| Compound | Symmetry | Theory | Remark | Total magnetic moment per atom [μ_B/atom] | expt. |
|---|---|---|---|---|---|
| GeMgYb | Pnma, no. 62 | r2SCAN meta-GGA | - | 0.00 | - |
| spinel Lu2MgSe4 | - | r2SCAN meta-GGA | - | 0.00 | - |
| Na2CaV2O6 | I4/mmm | r2SCAN+U | - | 0.00 | - |
| Fe2MnSi | P4/mmm | r2SCAN meta-GGA | - | 1.80 | Fe2MnSi (Fm-3m): saturation moment per atom = 0.65 μB (magnetization) |
| Pb3SiY4 | Amm2, no. 38 | r2SCAN meta-GGA | - | 0.00 | - |
| Sn(SeO3)2 | P-3 | r2SCAN meta-GGA | - | 0.00 | - |
| CsCuI2 | C2/c, no. 15 | r2SCAN+rVV10 | - | 0.00 | - |
| BaFeHO3 | Ima2, no. 46 | r2SCAN+rVV10 | - | 0.00 | - |
| LiOsO2F2 | Pnc2 | r2SCAN meta-GGA | - | 0.00 | - |
| Ca4In3N3Sr2 | Cmcm, no. 63 | r2SCAN+rVV10 | - | 0.00 | - |
| C2H3NCl4 | P21/m, no. 11 | r2SCAN+D4 | - | 0.00 | - |
| As2BiPb | R3m, no. 160 | r2SCAN meta-GGA | - | 0.00 | - |
| CuKTe2 | P4/nmm, no. 129 | DFT-LDA | - | 0.00 | - |
| B2CdO4 | P21/c, no. 14 | r2SCAN meta-GGA | - | 0.00 | - |
| Cu2F6Mn | P21/c, no. 14 | PBE+U | - | 0.00 | - |
| BeSi2Tc2 | I4/mmm, no. 139 | r2SCAN meta-GGA | - | 0.00 | - |
| AsAuMg | F-43m, no. 216 | r2SCAN meta-GGA | - | 0.00 | - |
| MgO6Si2Zn | P21/c, no. 14 | r2SCAN meta-GGA | - | 0.00 | - |
| Sr2HgSn | Fm-3m | HSE06 hybrid DFT | - | 0.00 | - |
| Br2Ti | Fm-3m, no. 225 | DFT (PBEsol) | - | 0.67 | - |
| As3BiMn2Sr2 | Imm2, no. 44 | r2SCAN meta-GGA | - | 0.00 | - |
| GaS | C2/m, no. 12 | r2SCAN+rVV10 | - | 0.00 | - |
| HS4Ta2 | P-6m2, no. 187 | r2SCAN+rVV10 | the magnetic order is undecided | 0.10 | - |
| Ba4PtS3 | P4/mmm | r2SCAN meta-GGA | - | 0.00 | - |